Ti2Ni3Sn2 (R3m) was studied in r2SCAN meta-GGA, where its volume equals 15 A^3/atom.

Within r2SCAN meta-GGA, NiY2SiO6 (R-3) is found to have a volume of 10 A^3/atom.

Within HSE06 hybrid DFT, IrAg7 (Fm-3m) (+1.5% biaxial strain in the (001) plane) is found to have a volume of 17 A^3/atom.

Within GGA-PBEsol, K2CaH3F (Immm) is found to have a volume of 19 A^3/atom.

Within r2SCAN+U, DyCrTeO6 (P-31c) is found to have a volume of 12 A^3/atom.

C16H18N2O (P-1) was studied in r2SCAN+rVV10, where its volume equals 9 A^3/atom.

BaAg6Se4 (I4/mmm) was studied in r2SCAN meta-GGA, where its volume equals 23 A^3/atom.

Within GGA-PBEsol, AlB2-type MoB2 is found to have a volume of 9 A^3/atom. When it is measured, the volume is 8.27 Å³/atom (diffraction).

Within r2SCAN meta-GGA, GaAl4Sb5 (I-4) is found to have a volume of 29 A^3/atom.

BaSrNiSbO6 (F-43m) (-2% biaxial strain in the (001) plane) was studied in PET-MAD-S 1.6 (machine-learned potential), where its volume equals 12 A^3/atom.

LiPdH2 (P4/mmm) was studied in r2SCAN meta-GGA, where its volume equals 8 A^3/atom.

BiTlF6 (Fm-3m) (-2.4% uniaxial strain along [001]) was studied in GGA-PBEsol, where its volume equals 21 A^3/atom.

ZrVZn4 (F-43m) was studied in r2SCAN meta-GGA, where its volume equals 15 A^3/atom.

Within r2SCAN meta-GGA, SrPa9O20 (P-1) is found to have a volume of 14 A^3/atom.

Within HSE06+D3(BJ), Hf2GeS4Se2 (Cm) is found to have a volume of 22 A^3/atom.

V2NiSi (P4/mmm) was studied in HSE06 hybrid DFT, where its volume equals 12 A^3/atom.

Hf2Zr2S7Se (Cm) was studied in rev-vdW-DF2, where its volume equals 23 A^3/atom.

CaSnC2O6 (R-3) was studied in SevenNet-l3i5 (machine-learned potential), where its volume equals 14 A^3/atom.

CaIn5O8 (R-3m) was studied in r2SCAN meta-GGA, where its volume equals 14 A^3/atom.

NbMoSi2C4 (P3m1) (P3m1 order with 40% unlike pairs) was studied in PET-OMat-S (machine-learned potential), where its volume equals 12 A^3/atom.

Within rev-vdW-DF2, ZrSeTe (P21/m) (remark: doubtful: it relaxed to a cell whose proportions differ from the given one's by over 8%) is found to have a volume of 28 A^3/atom.

Ta4GaSi (I422) was studied in WC, where its volume equals 16 A^3/atom.

Within EAM (force field), W2Ta3Ni (P4/mmm) is found to have a volume of 16 A^3/atom.

Within r2SCAN meta-GGA, K2S2O7 (C2/c) is found to have a volume of 15 A^3/atom. In experiments on it, the volume is 14.95 Å³/atom (diffraction).

Within PET-OMat-S+D3(BJ) (machine-learned potential), C8H18N2O4 (C2/m) (at 6 GPa) is found to have a volume of 7 A^3/atom. Experiment gives C8H18N2O4 (C2/m) at ambient pressure a volume of 8.38 Å³/atom (298 K, diffraction).

La2RhGa2 (C2/m) was studied in r2SCAN meta-GGA, where its volume equals 25 A^3/atom.

MnAl2Ge (Cmcm) (-1.5% biaxial strain in the (010) plane) was studied in GGA-PBEsol, where its volume equals 14 A^3/atom.

Within r2SCAN meta-GGA, Zr4Zn2O (C2/m) is found to have a volume of 18 A^3/atom.

Ag2MgGeTe4 (I-4) was studied in r2SCAN meta-GGA, where its volume equals 32 A^3/atom.

Within r2SCAN+rVV10, La6SbP2S3 (C2/m) is found to have a volume of 28 A^3/atom.

Within r2SCAN meta-GGA, Hf4FeZn3 (P4/mmm) is found to have a volume of 17 A^3/atom.

BaIn2Te4 (P4/nbm) was studied in HSE06 hybrid DFT, where its volume equals 38 A^3/atom.